Simulation summary

ZnCuRb2F6 (No. 47)
functional: r2SCAN+U
rubidium 4p occupation number per atom: 6.0
centre of gravity of the occupied Rb 4p states with respect to the top of the valence band: -7.97 eV
copper 3d occupation number per atom: 9.1
centre of gravity of the occupied Cu 3d states with respect to the top of the valence band: -3.70 eV
zinc 3d occupation number per atom: 10
centre of gravity of the occupied Zn 3d states with respect to the top of the valence band: -3.58 eV

RuTa3 (No. 63)
functional: r2SCAN meta-GGA
reflectivity for light of wavelength 450 nm: 61 %
reflectivity for light of wavelength 550 nm: 63 %
reflectivity for light of wavelength 633 nm: 65 %
reflectivity for light of wavelength 650 nm: 65 %

NbGdSrBaO6 (No. 2)
functional: r2SCAN meta-GGA
E above hull: 13 meV/atom
crystal binding energy relative to isolated atoms: 6.46 eV atom⁻¹
ρ_calc: 6.37 g/cc

RhCoBi2O6 (No. 14)
functional: r2SCAN+U
net magnetization: 0.19 T
spin polarization ratio at the Fermi level: 70 %

Ga2Te3 (No. 9)
functional: r2SCAN+rVV10 and r2SCAN
remark: signs depend on the cell's orientation
piezoelectric tensor component e31: -0.07 C/m²
piezoelectric tensor component e32: -0.09 C/m²
piezoelectric tensor component e33: -0.05 C/m²
piezoelectric tensor component e35: 0.00 C/m²

SnPbK2Br2Cl4 (No. 14), (011) slab
functional: r2SCAN+rVV10
remark: perhaps lowered by a distortion
surface formation energy: 0.25 J m-2

VSnSbO6 (No. 163)
functional: r2SCAN+U
electric field gradient (EFG) Vzz at antimony nuclei: 3.32 ×10²¹ V/m²
EFG asymmetry parameter η at the Sb site: 0.01
Sb quadrupolar coupling magnitude: 43.6 MHz
highest Sb NQR frequency: 13.1 MHz
electric field gradient (EFG) Vzz at oxygen nuclei: -10.0 ×10²¹ V/m²
EFG asymmetry parameter η at the O site: 0.91

Ni6Pt4YLa (No. 71), ferromagnetic
functional: DFT (PBEsol)
net magnetic moment μ: 0.14 μB per atom

ZnCaSrSbP (No. 36)
functional: HSE06 + SOC
undoped Seebeck coefficient at 300 K in the density-of-states scattering model: 925 μV K⁻¹
undoped Seebeck coefficient at 600 K in the density-of-states scattering model: 484 μV K⁻¹
undoped Seebeck coefficient at 900 K in the density-of-states scattering model: 324 μV K⁻¹

ThOS (No. 129), structure relaxed at the r²SCAN level
functional: G0W0 from r2SCAN, plus r2SCAN's shift by spin-orbit coupling
calculated minimum direct energy gap: 2.51 eV
lab value: band gap = 2.22 eV (single crystal, single-crystal optical absorption)

Cd8SeS3Te4 (No. 6), pressure: 3 GPa
functional: HSE06 hybrid DFT
unit-cell edge length a: 7.510 Å
length of lattice vector b: 4.336 Å
unit-cell parameter c: 14.44 Å
ρ_calc: 5.682 g/cc
mean distance to the closest neighbouring atom: 2.614 Å
d_min(S–first shell): 2.502 Å

CaC2-III
functional: PBE0-1/3
calculated largest energy gap near the Fermi level: 4.917 eV
calculated E_gap (HOMO-LUMO): 4.917 eV

V2LaBaO5 (No. 123)
functional: HSE06 hybrid DFT
remark: doubtful: it includes the strain energy of another functional's geometry
formation energy: -2.89 eV atom⁻¹

amorphous silicon-carbon-hydrogen (56 at.% Si, 17 at.% C and 27 at.% H, 2.148 g/cc)
functional: r2SCAN with HSE06's shift
remark: a learned potential made the glass; this method failed a lab check: refractive index
n(633 nm): 3.401

CuPt2Mg4 (No. 166)
functional: r2SCAN meta-GGA
calculated bandgap energy: 0.00 eV

Ag4YCa (No. 65)
functional: r2SCAN meta-GGA
remark: metallic, and in good metals electrons carry most of the heat
B/G: 2.60
longitudinal acoustic velocity: 3.78 km s⁻¹
transverse elastic wave velocity vt: 1.91 km s⁻¹
mean sound velocity vm: 2.14 km s⁻¹
Debye characteristic temperature: 229 K
κ_min: 0.55 W/m-K

CdCu2GeTeSe3 (No. 8), (10-1) slab
functional: r2SCAN+rVV10
remark: may be polar
surface formation energy: 0.56 J m-2

β-ZnPrPO, calculated at 300 K
functional: r2SCAN meta-GGA
cubic anharmonicity of the forces at classical thermal amplitudes as a percentage of the harmonic term: 18
percentage contribution of four-phonon processes to the scattering of heat-carrying phonons: 7
coherences' conductivity κC as a percentage of total lattice thermal conductivity: 1

Pt6MnNb (No. 123)
functional: r2SCAN + SOC
spin magnetization: 0.47 T

Ta5Se2 (No. 139)
functional: PBEsol + SOC
electron–phonon coupling constant λ: 0.52
partial λ of the lowest three phonon branches relative to λ_tot: 27 %
superconducting critical temperature Tc: 1.2 K
anisotropic superconducting transition temperature: 1.5 K
McMillan superconducting critical temperature: 1.3 K
superconducting transition temperature from the Allen–Dynes formula: 1.4 K

Ga2MoTa8Hf (No. 66), (151) slab
functional: r2SCAN meta-GGA
surface formation energy: 2.41 J m-2

GeSnS2Se2 (No. 6), keeping the HfSnS2Se2 lattice
functional: r2SCAN+rVV10
lowest zone-center optical phonon frequency (negative if imaginary): 76.43 cm^-1

Sc3C (R-3m), (10-11) surface, ending in half a plane of Sc over Sc and C
functional: r2SCAN meta-GGA
work function: 2.94 eV

AuZr6Sb2 (No. 189)
functional: r2SCAN meta-GGA
unscreened plasma frequency: 2.88 eV
Fermi velocity vF (rms): 3.41 ×10⁵ m/s
ρ0 × λ: 20.9 ×10⁻¹⁶ Ω m²
lowest free-carrier plasma energy: 1.53 eV
maximum plasma energy ħω_p: 4.50 eV
ρ × λ (best axis): 8.74 ×10⁻¹⁶ Ω m²